When cubic SnTe (+0.5% uniaxial strain parallel to [111]) is calculated with r²SCAN, the unit cell dimension a is 6.380 Å, the mass density is 6.301 g/cm³, the mean NN distance is 3.190 Å, the smallest first-neighbour distance of tellurium is 3.190 Å, the distance from tellurium to the furthest atom in its first coordination sphere is 3.190 Å and the average transverse strain is -0.159 %. Measurements on unstrained SnTe (Fm-3m) find a = 6.32 Å (diffraction). Measurements on unstrained SnTe (β, cubic, Fm-3m) find a density of 6.445 g/cm³.
When InZn2CuSr (space group Imm2) is calculated with MACE-MPA-0 (machine-learned potential), the lowest Γ-point phonon frequency excluding acoustic modes (imaginary reported as negative) is 74.52 1/cm.
We ran r2SCAN with spin–orbit coupling on conduction electrons in Ti2HfN4 (space group Cmcm) (remark: The undoped crystal's own electrons and holes change the coefficient by 10 μV/K or more up to 10²⁰ per cm³ at 300 K, up to 10²⁰ at 600 K and up to 10²¹ at 900 K, and the second set's often at heavier doping and lower temperature too. Those values, of which some even have their sign reversed, hang on the overlap, and on giving electrons and holes the same relaxation time. r2SCAN can close a real gap. HSE06 gives these bands no gap) and found that its thermoelectric power at 300 K and a carrier density of 1e+18 cm⁻³ is 2 μV K⁻¹, its thermoelectric power at 300 K and a carrier density of 1e+19 cm⁻³ is 2 μV K⁻¹, its thermoelectric power at 300 K and a carrier density of 1e+20 cm⁻³ is 1 μV K⁻¹ and its thermoelectric power at 300 K and a carrier density of 1e+21 cm⁻³ is -19 μV K⁻¹.
We ran r²SCAN on BeHgS2 (space group Pna21) and found that its shear modulus of elasticity is 34.4 GPa, its E is 89.6 GPa, its Poisson's coefficient ν is 0.30, its mass density is 5.90 g/cm³, its bulk modulus −V(∂P/∂V) is 75.7 GPa and its universal anisotropic index is 0.21.